First-principles data

Q: What does DFT-HSE06 give for C12H15ClO3S in C2, no. 5?
A: The theoretical least direct gap is 4.70 eV and the theoretical band gap with spin-orbit coupling is 4.60 eV.

Q: What does r2SCAN+U give for Na3CeBr6 in C2, no. 5?
A: The theoretical least direct gap is 2.15 eV.

Q: What does DFT-HSE06 give for NaBiW2O8 in I-4?
A: The theoretical least direct gap is 4.74 eV.
Experiment gives NaBiW2O8 (alloy, I41/a) a band gap of 3.5 eV (300 K, optical transmission).

Task: estimate the DFT-HSE06 result for LiSrMoF6 in P312, no. 149.
Answer: theoretical least direct gap 4.84 eV